Calculations on Lu2C3N6 (space group R-3c) with r²SCAN yield a volume of 15.2 Å³ per atom. In the lab, it shows a volume of 15.13 Å³/atom (293 K, diffraction).